## La3Rh2Pd2Sn4 (#71)
r²SCAN results
E_hull: 39 meV/atom
cohesive energy (E_coh): 4.88 eV per atom
N(E_F): 0.50 per eV per atom
bare Sommerfeld coefficient: 13.0 mJ/(mol K²)
crystallographic density D_x: 8.19 g/cc
formation energy with SOC: -0.882 eV per atom

## BaMo2TeO9 (#4)
r²SCAN results
constant-volume heat capacity (Cv, 50 K): 57 J/(mol K)
constant-volume heat capacity (Cv, 100 K): 121 J/(mol K)
constant-volume heat capacity (Cv, 200 K): 200 J/(mol K)
constant-volume heat capacity (Cv, 298 K): 244 J/(mol K)
constant-volume heat capacity (Cv, 600 K): 296 J/(mol K)
constant-volume heat capacity (Cv, 1000 K): 313 J/(mol K)

## TiIrGe (#187)
PBEsol+DMFT results
γ_el: 5.403 mJ/(mol K²)

## BaDy2CuO5 (#62)
r²SCAN results
constant-volume heat capacity (Cv, 50 K): 38.7 J/(mol K)
constant-volume heat capacity (Cv, 100 K): 92.7 J/(mol K)
constant-volume heat capacity (Cv, 200 K): 159.3 J/(mol K)
constant-volume heat capacity (Cv, 298 K): 188.1 J/(mol K)
constant-volume heat capacity (Cv, 600 K): 214.2 J/(mol K)
constant-volume heat capacity (Cv, 1000 K): 220.5 J/(mol K)

## ScAgTe2 (#113)
PET-OMAD-S (machine-learned potential) results
third-law entropy at 298.15 K: 170.68 J/(mol K)

## LaNiRhGaSb (#129)
r²SCAN results
E_hull: 86 meV/atom
cohesive energy (E_coh): 4.71 eV per atom
N(E_F): 0.54 per eV per atom
bare Sommerfeld coefficient: 6.30 mJ/(mol K²)
crystallographic density D_x: 8.30 g/cc
formation energy with SOC: -0.822 eV per atom

## TiNiRhAu (#47)
r²SCAN results
E_hull: 19 meV/atom
cohesive energy (E_coh): 5.06 eV per atom
N(E_F): 0.15 per eV per atom
bare Sommerfeld coefficient: 1.44 mJ/(mol K²)
crystallographic density D_x: 12.07 g/cc
formation energy with SOC: -0.533 eV per atom

## ruthenium (Ru), -0.75% axial strain in the [11-20] direction
PBEsol+DMFT results
γ_el: 2.166 mJ/(mol K²)
measured: unstrained Ru (P63/mmc): Sommerfeld coefficient 2.95 mJ/(mol K²) (from 1.5 to 4 K, from the heat capacity)

## BaCu5In (#119)
r²SCAN results
E_hull: 204 meV/atom
cohesive energy (E_coh): 3.38 eV per atom
N(E_F): 0.32 per eV per atom
bare Sommerfeld coefficient: 5.32 mJ/(mol K²)
crystallographic density D_x: 7.84 g/cc

## Ti4NbRu (#12)
r²SCAN results
E_hull: 40 meV/atom
cohesive energy (E_coh): 5.49 eV per atom
N(E_F): 1.13 per eV per atom
bare Sommerfeld coefficient: 15.96 mJ/(mol K²)
crystallographic density D_x: 6.55 g/cc

## NaSeS2 (#15)
r2SCAN+rVV10 results
E_hull: 31 meV/atom
cohesive energy (E_coh): 3.00 eV per atom
N(E_F): 0.12 per eV per atom
bare Sommerfeld coefficient: 1.12 mJ/(mol K²)
crystallographic density D_x: 2.85 g/cc

## TiV4Si3 (#140)
r²SCAN results
E_hull: 91 meV/atom
cohesive energy (E_coh): 5.26 eV per atom
N(E_F): 0.69 per eV per atom
bare Sommerfeld coefficient: 12.96 mJ/(mol K²)
crystallographic density D_x: 5.22 g/cc

## diyttrium carbide (Y2C) (#166), element: C
a learned potential, harmonic, at constant volume, without any electrons' part, on a structure that the potential relaxed and DFT didn't results
harmonic vibrational heat capacity at T = 298 K using a machine-learning force field (MLFF): 66.0 J/(mol K)

## Sc2MnB6 (#55)
r²SCAN results
E_hull: 0.0 meV/atom
cohesive energy (E_coh): 6.18 eV per atom
N(E_F): 0.14 per eV per atom
bare Sommerfeld coefficient: 2.88 mJ/(mol K²)
crystallographic density D_x: 4.24 g/cc

## ScNiSn (#62)
r²SCAN results
entropy of lattice vibrations at 50 K: 10.8 J/(mol K)
entropy of lattice vibrations at 100 K: 35.1 J/(mol K)
entropy of lattice vibrations at 200 K: 75.9 J/(mol K)
entropy of lattice vibrations at 298 K: 103.2 J/(mol K)
entropy of lattice vibrations at 600 K: 153.9 J/(mol K)
entropy of lattice vibrations at 1000 K: 192.0 J/(mol K)

## Cu6InO8 (Fm-3m)
PBEsol+DMFT at 600 K results
proportion of states on the magnetic ions at the poorer edge of the DMFT band gap, defined as 0 if the gap is absent or set by a broad band: 0.00 %
electronic heat capacity coefficient by DMFT: 129.8 mJ/(mol K²)

## Tm2Ni2In (Cmmm)
r²SCAN results
E_hull: 0.0 meV/atom
N(E_F): 0.49 per eV per atom
bare Sommerfeld coefficient: 5.75 mJ/(mol K²)
crystallographic density D_x: 9.80 g/cc

## Pd3In with Co on 4 of 18 Pd sites
r²SCAN results
remark: it fails the test of stability
relative formation volume: -8.73 %
enthalpy of formation: -0.3477 eV/atom
energy relative to competing phases: 0.1111 eV/atom

## TiVCo2Bi2 (#115)
PBEsol+DMFT results
γ_el: 62.76 mJ/(mol K²)

## In2O3-GeO2-ZnO glass (28.8 mol% GeO2 and 19.7 mol% ZnO, balance In2O3)
r2SCAN+rVV10 results
remark: a learned potential made the glass
vibrational contribution to the entropy at room temperature: 2.63 k_B per atom
zero-point energy: 63.8 meV/atom

## La2Cu3Zn4Ga (#115)
r²SCAN results
E_hull: 72 meV/atom
cohesive energy (E_coh): 3.14 eV per atom
N(E_F): 0.67 per eV per atom
bare Sommerfeld coefficient: 15.8 mJ/(mol K²)
crystallographic density D_x: 7.17 g/cc

## Y2Pt5Zn5 (#47)
r²SCAN results
E_hull: 32 meV/atom
cohesive energy (E_coh): 4.50 eV per atom
N(E_F): 0.40 per eV per atom
bare Sommerfeld coefficient: 11.4 mJ/(mol K²)
crystallographic density D_x: 11.94 g/cc
formation energy with SOC: -0.809 eV per atom

## Ba2AuGe3 (#187)
r²SCAN results
E_hull: 105 meV/atom
cohesive energy (E_coh): 3.82 eV per atom
N(E_F): 0.78 per eV per atom
bare Sommerfeld coefficient: 11.04 mJ/(mol K²)
crystallographic density D_x: 6.72 g/cc
formation energy with SOC: -0.634 eV per atom

## LaPtBi2 (P4/nmm)
r2SCAN+rVV10 results
E_hull: 78 meV/atom
cohesive energy (E_coh): 4.65 eV per atom
N(E_F): 0.71 per eV per atom
bare Sommerfeld coefficient: 6.68 mJ/(mol K²)
crystallographic density D_x: 11.5 g/cc
formation energy with SOC: -0.745 eV per atom